DFT results

Task: estimate the r2SCAN with the gap of HSE06, with independent particles result for Na$_2$SeO$_4$ (Fddd, orthorhombic).
Answer: 532 nm k value of the film 0.00 and film refractive index at 532 nm 1.60

Q: What does r2SCAN give for PtCoRuTa (Pmmm, orthorhombic)?
A: The volumetric mass density is 15.93 g cm⁻³, the average nearest-neighbour interatomic distance is 2.658 Å, the unit cell dimension a is 3.747 Å, the cell length b is 3.771 Å, the lattice parameter c is 3.953 Å and the mean Ta–neighbor distance (12 nearest neighbors) is 2.705 Å.

Q: What does PBEsol+DMFT give for TiSi$_2$C$_3$ (Pmm2, orthorhombic)?
A: The maximum dynamically screened moment of a d shell in the paramagnetic state is 0.000 μB and the maximum instantaneous local moment of a d shell is 1.437 μB.

Q: What does r2SCAN give for Al$_3$Pt$_4$Sr$_2$ (Cmce, orthorhombic)?
A: The interband contribution to ε$_2$ at 3 eV is 9.7 and the interband contribution to ε$_2$ at 5 eV is 5.4.

Q: What does HSE06 + SOC give for electrons in the conduction band of GaAgSiO$_4$ (I-4, tetragonal)?
A: The Seebeck coefficient at 900 K and a carrier concentration of 1e+18 cm⁻³ is -522 uV/K, the Seebeck coefficient at 900 K and a carrier concentration of 1e+19 cm⁻³ is -326 uV/K and the Seebeck coefficient at 900 K and a carrier concentration of 1e+20 cm⁻³ is -146 uV/K.

Q: What does r2SCAN give for Cu$_2$Ba$_2$SeSF$_2$ (P4mm, tetragonal)?
A: The wavenumber ν̃ of the most intense IR line is 124 cm-1, the integrated IR intensity (strongest peak) is 479 km/mol, the infrared intensity sum is 2023 km/mol and the wavenumber of the highest-lying longitudinal polar phonon is 365 cm-1.

Q: What does r2SCAN+rVV10 give for BaAgCsBr$_4$ (P2$_1$/m, monoclinic)?
A: The first-neighbor distance r(Ag–Br) is 2.60 Å, the first-neighbor distance r(Ba–Br) is 3.22 Å and the first-neighbor distance r(Cs–Br) is 3.50 Å.

Q: What does r2SCAN+rVV10 give for the AgBaSb(0001) surface (P6$_3$/mmc, hexagonal) (terminated by half a layer of Ba over AgSb) (remark: The ionisation energy lies outside the usual range, so it may be wrong)?
A: The directionally averaged tensile surface stress is 0.1 N/m.

Q: What does r2SCAN give for the Cu$_2$CaSi$_2$(101) surface (I4/mmm, tetragonal)?
A: The workfunction is 2.72 eV.

Task: estimate the r2SCAN result for AuPd$_3$Ca$_2$ (R-3m, rhombohedral).
Answer: N(E$_F$) with SOC 0.40 per eV per atom

Task: estimate the r2SCAN result for IrBaSbO$_6$ (P312, trigonal).
Answer: stiffness coefficient c$_{11}$ 202 GPa, stiffness coefficient c$_{12}$ 110 GPa, stiffness coefficient c$_{13}$ 53.7 GPa, stiffness coefficient c$_{33}$ 103 GPa, stiffness coefficient c$_{44}$ 32.9 GPa and stiffness coefficient c$_{15}$ 15.1 GPa

Q: What does r2SCAN+rVV10 give for the SF$_6$(021) surface (C2/m, monoclinic)?
A: The E$_{surf}$ is 0.12 J m⁻².

Q: What does r2SCAN give for Au$_6$Cu$_5$Ge (Cmmm, orthorhombic)?
A: The density of electronic states at ε$_F$ is 0.31 per eV per atom.

Task: estimate the r2SCAN+rVV10 result for HfK$_2$I$_2$Br$_4$ (I4/mmm, tetragonal).
Answer: principal EFG component V$_{zz}$ at the K site 0.45 ×10²¹ V/m², K quadrupolar asymmetry parameter η$_Q$ 0.00, unsigned quadrupole coupling constant (QCC) of K 0.663 MHz, highest K NQR frequency 0.332 MHz, principal EFG component V$_{zz}$ at the Hf site 14.8 ×10²¹ V/m² and Hf quadrupolar asymmetry parameter η$_Q$ 0.00

Q: What does r2SCAN give for Au$_3$AgCu$_4$ (I4/mmm, tetragonal)?
A: The partial DOS of Cu 3d states at E$_F$ per eV and Cu atom is 0.095, the partial DOS of Ag 4d states at E$_F$ per eV and Ag atom is 0.053 and the partial DOS of Au 5d states at E$_F$ per eV and Au atom is 0.091.

Task: estimate the r2SCAN+rVV10 result for SnSr$_3$Se$_4$ (Pmm2, orthorhombic).
Answer: valence-band separation E$_{v1}$ − E$_{v2}$ 1.79 eV

Task: estimate the r2SCAN result for Ir$_5$NiV$_6$ (P2/m, monoclinic).
Answer: magnetization M 0.00 μB/atom

Task: estimate the r2SCAN result for AlGaMgS$_4$ (I-4, tetragonal).
Answer: modulus of rigidity (G) 24 GPa and E 61 GPa

Q: What does r2SCAN give for CePd2As2 (I4/mmm) (remark: the magnetic order is undecided)?
A: The highest magnetic moment on any atom is 1.01 μB, the μ$_{0M}$ is 0.12 T, the modulus of the electron spin polarization P(E$_F$) is 20 % and the magnetic energy difference ΔE = E$_{other}$ − E$_{FM}$ (lowest-energy other order) is 0.0 meV per magnetic atom.
In the lab, it shows a saturation moment per atom of 0.4 μB (tetragonal ThCr2Si2-type, single crystal, in a saturating field, 2 K, isothermal magnetisation).

Task: estimate the r2SCAN result for the (10-1) surface of AgAlSi2AsP3 (P1).
Answer: E$_{surf}$ 0.82 J m⁻²

Q: What does r2SCAN + SOC give for hole carriers in Ge$_2$SeS (P2$_1$/m, monoclinic) (remark: The undoped crystal's own electrons and holes change the coefficient by 10 μV/K or more up to 10¹⁸ per cm³ at 900 K, and the second set's often at heavier doping and lower temperature too. Those values hang on the gap, and on giving electrons and holes the same relaxation time. r2SCAN usually makes a gap too narrow. HSE06 gives these bands a gap of 1.52 eV)?
A: The Seebeck coefficient at 900 K and a carrier concentration of 1e+18 cm⁻³ is 662 uV/K, the Seebeck coefficient at 900 K and a carrier concentration of 1e+19 cm⁻³ is 511 uV/K, the Seebeck coefficient at 900 K and a carrier concentration of 1e+20 cm⁻³ is 316 uV/K and the Seebeck coefficient at 900 K and a carrier concentration of 1e+21 cm⁻³ is 137 uV/K.

Q: What does r2SCAN+rVV10 with HSE06 band edges give for the copper germanium sulfide (010) [Cc]/yttrium dititanate (110) [Fd-3m] interface?
A: The E$_v$(Cu$_2$GeS$_3$) - E$_v$(Y$_2$Ti$_2$O$_7$) is 2.27 eV and the E$_c$(Cu$_2$GeS$_3$) - E$_c$(Y$_2$Ti$_2$O$_7$) is -1.00 eV.

Task: estimate the r2SCAN result for LaPd (Cmcm).
Answer: occupation n_5d per La atom 2.1, E$_F$-referenced center of mass of the occupied La 5d partial DOS -2.16 eV, occupation n_4f per La atom 0.2, E$_F$-referenced center of mass of the occupied La 4f partial DOS -2.29 eV, occupation n_4d per Pd atom 9.2 and E$_F$-referenced center of mass of the occupied Pd 4d partial DOS -3.41 eV

Task: estimate the PET-MAD-S 1.6 (machine-learned potential) result for RuV$_2$Ti (F-43m, cubic).
Answer: compression modulus 166 GPa

Task: estimate the r2SCAN result for FeNbGe (P4/nmm, tetragonal).
Answer: magnetization M 0.00 μB/atom

Task: estimate the Boltzmann equation in PET-MAD, on a structure that the potential relaxed and DFT didn't result for Na2WO4 (Fd-3m) (temperature: 300).
Answer: off-diagonal share of the lattice thermal conductivity at room temperature in an MLIP-based BTE calculation 11.86 %, relative weight of the four-phonon channel in the scattering of phonons that carry heat, from MLIP-based Boltzmann transport at room temperature 11.7 %, thermal-conductivity-weighted median phonon mean free path at room temperature from the BTE with a machine-learning interatomic potential 14.8 nm, κ$_{ph}$(300 K) along a from Boltzmann transport with a machine-learned force field 2.59 W/(m·K), lattice contribution to the thermal conductivity along b at room temperature (Boltzmann transport, ML interatomic potential) 2.59 W/(m·K) and phonon thermal conductivity along the c axis at room temperature from the BTE with an ML potential 2.59 W/(m·K)

Task: estimate the r2SCAN + SOC result for KH$_2$F$_3$ (C2/c, monoclinic).
Answer: valence-band spin splitting Δ$_v$ 0.00 meV, valence-band spin-splitting coefficient α 0.00 eV Å, conduction-band spin splitting 0.00 meV and SOC-induced spin-splitting parameter α (conduction band) 0.00 eV Å

Q: What does r2SCAN give for a disordered solid solution of MoNbC (P-31m, trigonal)?
A: The mixing energy per atom (ΔE$_{mix}$) is -34.2 meV/atom, the regular-solution interaction parameter is -0.205 eV per shared site, the volumetric mass density is 8.44 g cm⁻³ and the relative volume deviation from Vegard's law is -0.4 %.

Q: What does r2SCAN give for Cu5Ag2 (I4/mmm)?
A: The absorptive part ε$_2$ of the interband dielectric function averaged from 800 to 2500 nm is 8.5.

Q: What does r2SCAN give for Ga$_3$Cu$_5$La$_2$ (Ibam, orthorhombic)?
A: The free-carrier plasma energy without interband screening is 3.43 eV, the smallest eigenvalue of the unscreened plasma frequency tensor is 3.26 eV, the lowest plasmon energy is 12.92 eV, the plasmonic figure of merit −ε′/ε″ at 633 nm is 0.65, the α$_s$ (opaque sample) is 34 % and the daylight transmittance of a 10 nm film is 36 %.

Q: What does r2SCAN+rVV10 give for BiNaRb$_2$Br$_6$ (P2$_1$/c, monoclinic)?
A: The conduction-band density-of-states effective mass is 0.89 m0, the N$_C$ (300 K) is 2.1e+19 cm^-3, the energy separation to the next conduction band is 0.03 eV, the effective mass of holes is 7.5 m0, the m$_{dh}$* is 7.2 m0 and the effective density of states at the valence band edge at room temperature is 4.9e+20 cm^-3.

Q: What does r2SCAN give for Ga$_4$InZn$_3$La$_2$ (P-4m2, tetragonal)?
A: The mean La Bader volume is 23.4 Å3, the mean Zn Bader volume is 17.6 Å3, the mean In Bader volume is 22.7 Å3 and the mean Ga Bader volume is 20.4 Å3.